First-principles data

## Li2CdUCl8 in P2/m
r²SCAN+U results
volume per atom: 25.0 Å^3/atom

## NbLi$_3$S$_4$ in P$\bar{4}$3m
r²SCAN+rVV10 results
volume per atom: 26.9 Å^3/atom

## K$_5$HF$_4$ in R$\bar{3}$m
HSE results
volume per atom: 20.0 Å^3/atom

## HfCo6Zn5 in Cmmm
r²SCAN results
volume per atom: 12.6 Å^3/atom

## In$_5$NP$_2$As$_2$ in R3m, at 2 GPa
GFN1-xTB (tight binding) results
volume per atom: 24.2 Å^3/atom

## RhInBa$_3$O$_6$ in R$\bar{3}$c
r²SCAN results
volume per atom: 15.8 Å^3/atom

## CuPtW in P4/nmm
GGA-PBEsol results
volume per atom: 14.0 Å^3/atom

## TiMnPt2 in Pmmm
r²SCAN results
volume per atom: 14.9 Å^3/atom

## Pd$_3$V in P6$_3$/mmc, -0.75% biaxial strain in the (0001) plane
rVV10 results
volume per atom: 14.9 Å^3/atom
expt.: unstrained Pd3V (I4/mmm): volume 14.34 Å³/atom (diffraction)

## GaPt$_2$Cr in P4/mmm
PET-OMat-S (machine-learned potential) results
volume per atom: 15.0 Å^3/atom

## CuGeON in Pmc2$_1$
r²SCAN results
volume per atom: 13.2 Å^3/atom

## LaNi2SbC in Cmcm
vdW-DF2 results
volume per atom: 19.1 Å^3/atom

## Y$_2$Ba$_3$P$_4$ in R3
r²SCAN results
volume per atom: 29.8 Å^3/atom

## BiPbLi$_2$Cl$_8$ in P2/m
r²SCAN+rVV10 results
volume per atom: 25.1 Å^3/atom

## Zn$_2$PtPd$_2$O$_8$ in C2/m
GGA-PBEsol results
volume per atom: 11.3 Å^3/atom

## Rh$_3$WTi$_2$ in P4/mmm
vdW-DF3-opt1 results
volume per atom: 14.5 Å^3/atom

## ZrSnSiO6 in Cm
r²SCAN+rVV10 results
volume per atom: 11.5 Å^3/atom

## KScS2 in P63/mmc
MACE-MPA-0 (machine-learned potential) results
volume per atom: 23.4 Å^3/atom
expt.: KScS2 (R-3m): volume 22.76 Å³/atom (292 K, diffraction)

## B$_2$NP in Pmc2$_1$, -1.2% biaxial strain in the (100) plane
PET-OMAD-S (machine-learned potential) results
volume per atom: 8.4 Å^3/atom

## LiLuPdSn in F-43m
GGA-PBEsol results
volume per atom: 17.8 Å^3/atom

## 1T-TiS$_2$ in P$\bar{3}$m1
rev-vdW-DF2 results
volume per atom: 18.7 Å^3/atom
expt.: volume 18.96 Å³/atom (diffraction)

## OsOBr$_2$ in Immm
rev-vdW-DF2 results
volume per atom: 21.0 Å^3/atom

## Cu5MnBr12 in C2/m
r²SCAN+U+rVV10 results
volume per atom: 25.2 Å^3/atom

## NbRb$_3$Po$_4$ in I$\bar{4}$3m
r²SCAN+rVV10 results
volume per atom: 43.7 Å^3/atom